Within r2SCAN+rVV10, Li2CeBr6 [P-31m, trigonal] is found to have a volume of 28.3 Å3/atom.
P-Ti3AlC (biaxial ε∥ = -0.75%, (001) plane) was studied in r²SCAN, where its volume equals 14.3 Å3/atom.
Within LDA, Y2SeS [P4/mmm] is found to have a volume of 21.2 Å3/atom.
L12 Pt3Zn was studied in GGA-PBEsol, where its volume equals 14.5 Å3/atom. Measurements on Pt3Zn (Pm-3m) find a volume of 14.75 Å³/atom (diffraction).
rocksalt ScS [Fm-3m, cubic] (under uniaxial strain of +2.4% in the [001] direction) was studied in PET-MAD-S 1.6 (machine-learned potential), where its volume equals 18.0 Å3/atom. Experiment gives unstrained ScS (Fm-3m) a volume of 17.23 Å³/atom (diffraction).
GaBP2 [P3m1] (at 3 GPa) was studied in GGA-PBEsol, where its volume equals 15.2 Å3/atom.
Na2TeO4 [C2/m, monoclinic] was studied in r²SCAN, where its volume equals 12.4 Å3/atom. Measurements on Na2TeO4 (Pbcn) find a volume of 13.22 Å³/atom (diffraction).
Within r²SCAN, B2 PdCu [Pm-3m, cubic] is found to have a volume of 13.2 Å3/atom. Experiment gives it a volume of 13.34 Å³/atom (diffraction).